DFT results

| Crystal | Space group | Case | expt. | Functional | Remark | Result |
|---|---|---|---|---|---|---|
| Ta3MoS8 | R3m | - | - | r2SCAN+rVV10 | - | maximum magnetic moment on an individual atom 0.23 Bohr magnetons; μ0M 0.05 T; spin polarization ratio at the Fermi energy (absolute value) 49 %; FM stabilisation energy against the most favourable competing order 10.3 meV per magnetic atom |
| KGaGe | P-6m2 | - | - | r2SCAN | - | K0 34 GPa |
| TaAg3 | Pm-3m | - | - | EAM (force field) | without LO-TO splitting | maximum zone-center phonon frequency (no LO-TO splitting) 183 cm^-1 |
| Y(BH4)Br2 | C2/m | - | - | r2SCAN+rVV10 | - | net magnetization 0.00 μB/atom |
| rock salt TiC | - | - | resistivity = 68 μΩ cm (face-centred cubic, 298 K) | r2SCAN | - | bulk resistivity at room temperature 11.8 μΩ-cm |
| InCl | P4/nmm | - | - | r2SCAN+rVV10 | - | average electron effective mass 0.39 m0 |
| PdAlSi | F-43m | - | - | PBE | - | net magnetization 0.00 μB/atom |
| HfNiB | F-43m | - | - | PBE | - | ρ_calc 10.33 g/cc; decomposition energy (negative if stable) 433 meV/atom; cohesive energy 6.13 eV per atom; total density of states (TDOS) at EF 0.85 per eV per atom |
| NbSiBr7Cl | C2/m | - | - | r2SCAN+rVV10 | - | formation energy from the elements -1.01 eV per atom |
| GaAl2N3 | I4/mmm | - | - | PBEsol | - | frequency of the lowest Γ-point optical mode (negative values denote imaginary frequencies) 203.0 cm^-1; lattice thermal conductivity at 300 K, averaged over x, y and z 27.37 W/(m·K); lattice thermal conductivity perpendicular to the c axis at 300 K 31.36 W/(m·K); Tr(κL)/3 at 300 K with zero isotopic mass variance 27.53 W/(m·K) |
| zinc-blende SiGe | F-43m | -0.8% biaxial strain in the (001) plane | - | PBE | - | calculated direct gap Eg,dir 1.353 eV |
| NaSnCl3 | R3c | - | - | r2SCAN | - | volume per atom 30.2 Å³ per atom |
| LuScAl2 | Fm-3m | - | - | r2SCAN | - | K0 77 GPa |
| alpha-GeTe | - | (11-20) face, 6.3 Å film | - | HSE06@PBE | - | calculated direct gap Eg,dir 1.082 eV |
| Cu2HgI4 | P-42m | - | volume = 32.40 Å³/atom (diffraction) | r2SCAN | - | volume per atom 33.6 Å³ per atom |
| LiScS2 | R-3m | - | - | MS2 | - | harmonic average of the effective mass of holes over crystal directions 0.541 m0 |